DFT results

We ran r²SCAN with HSE06 band edges on the point defect Mg_Cu in AgCuGeSe3 (Cc, #9) (in the growth limit that most favours this defect) (remark: further charges may be stable) and found that its formation energy (E_F = E_g/2) is 0.28 eV.
When Na2ZnS2 (P2_1/c, #14) is calculated with r2SCAN, the energy above the convex hull is 5 meV atom⁻¹, the cohesive energy per atom is 3.09 eV atom⁻¹ and the ρ is 2.76 g/cc.
When CAs2O5 (P1) is calculated with r2SCAN (remark: signs depend on the cell's orientation), the second-harmonic generation coefficient d22 is -2.64 pm/V, the second-harmonic generation coefficient d12 is 2.08 pm/V, the second-harmonic generation coefficient d31 is -1.56 pm/V, the second-harmonic generation coefficient d16 is -1.47 pm/V, the second-harmonic generation coefficient d32 is 1.22 pm/V and the second-harmonic generation coefficient d11 is 1.22 pm/V.
When inverse trirutile Cr2TeO6 is calculated with r²SCAN+U, the density-of-states mass of conduction electrons is 1.7 mₑ, the effective density of states in the conduction band at 300 K is 5.6e+19 per cm³, the energy difference from the first conduction band to the next with the same spin is 0.00 eV, the effective mass of a hole (m*_h) is 5.2 mₑ, the valence band DOS mass is 5.6 mₑ and the effective DOS N_v (T = 300 K) is 3.3e+20 per cm³.
When ScSiSe3 (P-31m, #162) (start: r²SCAN, carriers: holes) is calculated with G0W0 from r²SCAN, with spin-orbit coupling where it matters, averaged at 300 K, over all directions, the avg. m_h* at the G0W0 level is 1.55 mₑ.
We ran r²SCAN with spin–orbit coupling on conduction electrons in pyrochlore Nd2Pt2O7 (remark: The undoped crystal's own electrons and holes change the coefficient by 10 μV/K or more up to 10¹⁸ per cm³ at 900 K, and the second set's often at heavier doping and lower temperature too. Those values hang on the gap, and on giving electrons and holes the same relaxation time. r2SCAN usually makes a gap too narrow. In the DFT code and without spin-orbit coupling, HSE06 gives these bands a gap of 2.67 eV) and found that its maximum PF/τ at 300 K is 7.9 ×10¹⁰ W/(m K² s), its maximum PF/τ at 600 K is 20 ×10¹⁰ W/(m K² s) and its maximum PF/τ at 900 K is 32 ×10¹⁰ W/(m K² s).
When CrRh5Pt6 (Immm, #71) is calculated with r2SCAN, the cell volume per atom is 14.5 Å^3/atom.
We ran r²SCAN+rVV10 with HSE06 band edges on the point defect Zr_Y in BaY2Te4 (Pnma, #62) (crystallographic site 4c, frac. coords. [0.08, 0.25, 0.9]) (remark: further charges may be stable) and found that its zero-phonon energy for hole capture at a centre of charge 0 is 1.10 eV, its Franck–Condon relaxation energy on hole trapping by the 0 charge state is 0.18 eV, its ⟨ħω⟩ (h⁺ capture, initial q = 0) is 18 meV, its Huang–Rhys factor S (lower bound, hole capture, q = 0) is 9.8, its classical activation energy for non-radiative capture of a hole by the defect with charge 0 is 1.20 eV and its emission peak energy for radiative hole capture in charge state 0 is 0.92 eV.
When rock-salt burnt lime (Fm-3m, #225) is calculated with r2SCAN, the cell volume per atom is 13.8 Å^3/atom. When it is measured, the volume is 13.92 Å³/atom (300 K, diffraction).
When Y2MnRu3 (R-3m, #166) is calculated with r2SCAN, the cell volume per atom is 17.8 Å^3/atom.
When Au8Al2Si (Immm) is calculated with r2SCAN, the width of the hyperbolic frequency range is 0.00 eV and the interband ε_2 averaged over 800–2500 nm is 43.
When the Ag (100)–1L MoS2 interface is calculated with r²SCAN+rVV10, the work of separation without relaxation is 0.772 J/m², the interlayer distance is 2.60 Å and the work function Φ of the contact is 4.36 eV.
We ran r2SCAN on Ti4Ni2Ga5 (P2/m, #10) and found that its stiffness coefficient c46 is 5.0 GPa.
We ran r2SCAN on Y3Rh2Ga3 (Cmcm, #63) and found that its unscreened intraband plasma energy is 2.88 eV, its lowest bare plasma energy over all polarisations is 1.98 eV, its position of the lowest plasmon resonance is 14.05 eV, its plasmonic figure of merit −ε′/ε″ at 633 nm is 0.16, its percentage of solar radiation absorbed by an opaque slab is 44 % and its daylight transmittance of a 10 nm film is 31 %.
We ran SevenNet-l3i5 (machine-learned potential) on Pb3Mg2S5 (C2/m, #12) (remark: without LO-TO splitting) and found that its maximum zone-center phonon frequency (no LO-TO splitting) is 271 cm⁻¹.
We ran r2SCAN on a Zr6NiBi2(11-20) slab (P-62m, #189) (treated as non-magnetic) and found that its specific surface energy is 1.42 J/m².
We ran PBEsol on yttrium hexaboride (Pm-3m, #221) (+1% uniaxial strain parallel to [111]) and found that its cell volume per atom is 9.7 Å^3/atom.
When LaMgP2 (P2_1/c, #14) is calculated with r2SCAN, the ρ is 3.90 g/cc, the energy relative to competing phases is 157 meV atom⁻¹ and the cohesive energy per atom is 4.22 eV atom⁻¹.
When a RbAuSeS2(100) slab (C2/c, #15) (thickness t = 9.1 Å) is calculated with LDA (remark: doubtful: the cells may differ in a second way, such as a distortion that only some of them made, so their differences needn't come from the stated change), the surface electron affinity (EA) is 3.53 eV.
We ran r²SCAN+rVV10 on the ZnGa2O4 (100)/ZnSnP2 (100) interface and found that its shortest nearest-neighbour distance across the interface is 1.89 Å.
When Zn4TaNbN6 (Cm, #8) is calculated with GAM, the calculated bandgap is 2.28 eV.
We ran r2SCAN on Mg2Ni2Si3 (C2/m, #12) (+1% uniaxial strain parallel to [100]) and found that its longest Mg–neighbour distance in the first coordination sphere is 3.093 Å and its mean ε_trans is -0.154 %.
When a sheet of Nb2W2O11 (R-3m) (1 layer) is calculated with r²SCAN+D3(BJ), the cleaving energy is 0.58 J/m².
When a Cd4ZnS5(310) slab (Cmc2_1, #36) is calculated with r2SCAN, the specific surface energy is 0.45 J/m².
When ScTiSb (I4/mmm, #139) is calculated with r2SCAN, the ⟨μ_spin(Ti)⟩ including induced moments is 1.52 μ_B.
We ran r²SCAN with HSE06 band edges on the point defect N_O in Y6TeO12 (R-3, #148) (at (0.04, 0.18, 0.89), Wyckoff 18f) and found that its zero-phonon energy for electron capture at a centre of charge 0 is 2.70 eV and its mean phonon energy E_ph for capture of an electron by the 0 charge state is 55 meV.
When Ba2PdAgAl6 (R-3m, #166) is calculated with r2SCAN, the unscreened intraband plasma energy is 3.12 eV, the lowest bare plasma energy over all polarisations is 3.04 eV, the position of the lowest plasmon resonance is 11.34 eV, the percentage of solar radiation absorbed by an opaque slab is 43 %, the daylight transmittance of a 10 nm film is 20 % and the width of the hyperbolic frequency range is 0.00 eV.
When GdYF6 (P-6, #174) is calculated with r²SCAN shifted to the HSE06 gap, the optical absorption edge at 1 μm⁻¹ (direct transitions only) is 10.10 eV, the calculated onset energy in excess of the band gap E_g is 0.17 eV, the optical absorption edge at 10 μm⁻¹ (direct transitions only) is 10.21 eV, the linear absorption coefficient (direct transitions, 589 nm) is 0.00 per μm and the photovoltaic efficiency limit of a 0.5 μm film from direct optical transitions is 0.0 %.
When CaNi6Zn6 (Immm, #71) is calculated with r2SCAN, the stiffness coefficient c44 is 37.9 GPa, the stiffness coefficient c55 is 52.1 GPa and the stiffness coefficient c66 is 43.9 GPa.
We ran r2SCAN on Y3ZnGe3 (C2/m, #12) and found that its average Bader volume per Y atom is 17.0 Å³, its average Bader volume per Zn atom is 17.3 Å³ and its average Bader volume per Ge atom is 27.3 Å³.
We ran LDA on perovskite-type YRh3B (Pm-3m) (compare: elements) and found that its LDA equilibrium volume is 13.96 Å^3/atom, its LDA-calculated formation enthalpy ΔH_f at 0 K is -0.787 eV atom⁻¹ and its maximum local magnetic moment (LDA) is 0.00 μ_B. In experiments on it, the volume is 14.44 Å³/atom (diffraction).
When trinickel tellurate (R3, #146) is calculated with optB86b-vdW, the ΔH_f is -0.93 eV atom⁻¹. Measurements on it find a formation enthalpy of -1265 kJ/mol (powder, 298 K, transpiration vapour pressure).